CuFeSb in P4/nmm was studied in HISS, where its volume per atom equals 16.6 Å3/atom.
Sc2CI2 in P-3m1 was studied in rev-vdW-DF2, where its volume per atom equals 22.9 Å3/atom.
Ca2La2MgTi3O12 in P1 was studied in r²SCAN, where its volume per atom equals 11.7 Å3/atom.
MoPt3 in Pm-3m was studied in r²SCAN, where its volume per atom equals 15.4 Å3/atom.
Within rVV10, germanium dichloride in P2_12_12_1 is found to have a volume per atom of 27.0 Å3/atom.
TaV2C2 in R-3m was studied in GGA-PBEsol, where its volume per atom equals 10.9 Å3/atom.
Within r2SCAN+rVV10, RbBaBiBr6 in P-31c is found to have a volume per atom of 41.1 Å3/atom.
CaGa2N2 in P6_3/mmc was studied in r²SCAN, where its volume per atom equals 13.2 Å3/atom.
BiAlO3 in P4mm was studied in r²SCAN, where its volume per atom equals 11.8 Å3/atom.
Within r²SCAN, Pd5In2Ge in Pbam is found to have a volume per atom of 16.2 Å3/atom.
LiZrPdIn in F-43m was studied in BLYP+SOC, where its volume per atom equals 18.3 Å3/atom.
Experimentally, Cs5P5Se12 (P-4) has a volume of 33.46 Å³/atom (292 K, diffraction). Cs5P5Se12 in P-4 was studied in GGA-PBEsol, where its volume per atom equals 32.7 Å3/atom.